First-principles data

## bixbyite In2O3 (space group Ia-3), Hf on In's site next to a vacancy of O
r2SCAN results
binding energy (positive if they attract) (Hf_In(+1) + v_O(+2) → Hf_In–v_O(+3)): -1.01 eV
binding energy (positive if they attract) (Hf_In(+1) + v_O(+1) → Hf_In–v_O(+2)): -0.80 eV

## Na2Ag2CaBr6 (space group C2/m)
r2SCAN+rVV10 shifted to the HSE06 gap results
onset of direct absorption at 1 per μm: 4.62 eV
theoretical onset above band gap: 0.64 eV
onset of direct absorption at 10 per μm: 5.40 eV
direct absorption at 589 nm: 0.00 per μm
efficiency of an ideal solar cell 0.5 μm thick by direct absorption: 0.0 %

## Y2Si2O7 (110) grown on InAs (110)
r2SCAN+rVV10 results
work of separation: 0.460 J/m²
shortest distance across: 2.21 Å
interface dipole: -0.776 eV

## ZnCoLa3 (space group C2/m)
r2SCAN results
unscreened plasma energy of free electrons: 2.24 eV
least unscreened plasma energy over polarisations: 1.93 eV
lowest plasmon: 11.64 eV
plasmonic quality −ε1/ε2 at 633 nm: 0.13
sunlight absorbed by an opaque piece: 37 %
daylight through a 10 nm film: 20 %

## In5CuTe8 (space group P-42m)
r2SCAN+rVV10 results
elastic constant (C11): 43.4 GPa
elastic constant (C12): 25.0 GPa
elastic constant (C13): 24.1 GPa
elastic constant (C33): 45.0 GPa
elastic constant (C44): 22.1 GPa
elastic constant (C66): 23.8 GPa

## MoAs2 (space group C2/m), relaxed from C2
LDA results
density of states within about 0.2 eV of the Fermi level: 0.373 states/eV per atom

## CIAs (space group Pmmn)
HSE06+D3 results
volume: 39.0 Å³ per atom

## SnCu2Cl6 (space group R3), +3% biaxial strain in (0001), no Poisson relaxation
RS-DDH results
theoretical smallest direct gap: 2.553 eV

## Zr2N2S (space group I4/mmm)
r2SCAN results
remark: doubtful
volume: 20.6 Å³ per atom
experiment: Zr2N2S (P-3m1): volume 14.43 Å³/atom (diffraction)

## Ni3Si (110) grown on Lu2O3 (110)
r2SCAN+rVV10 results
remark: this method failed a lab check: work of separation
work of separation: 2.48 J/m²

## Ga2In2Se3Te (space group Pm), two-dimensional (2D) nanosheet, 2L
HSE06+D3 results
remark: doubtful
surface ionization energy: 5.84 eV

## Gd4O7BCl (space group P21/c)
r2SCAN results
electrons per atom (filled shells, O 2p): 4.9
band centre from the valence band top (filled shells, O 2p): -1.94 eV
electrons per atom (filled shells, Cl 3p): 5.5
band centre from the valence band top (filled shells, Cl 3p): -2.24 eV

## InYBa2Te5 (space group Cmc21)
r2SCAN+rVV10 and r2SCAN results
strongest infrared line: 130 cm-1
strongest infrared line's intensity: 411 km/mol
total infrared intensity: 1586 km/mol
highest polar longitudinal frequency: 202 cm-1

## BeCdTe2 (space group I-42d), start: r²SCAN
GW (G0W0 from r2SCAN) results
theoretical band gap: 3.00 eV

## CoCu6 (space group R-3m)
PBEsol results
lattice constant a: 2.501 Å
lattice constant c: 43.40 Å
density: 9.331 g/cm³
mean distance to the nearest neighbour: 2.501 Å

## RbGaSe2O8 (space group C2/m)
r2SCAN results
hole mass (along b): 1.6 m_e
hole mass (at 6° from [10−1]): 5.8 m_e
hole mass (at 6° from [101]): 18 m_e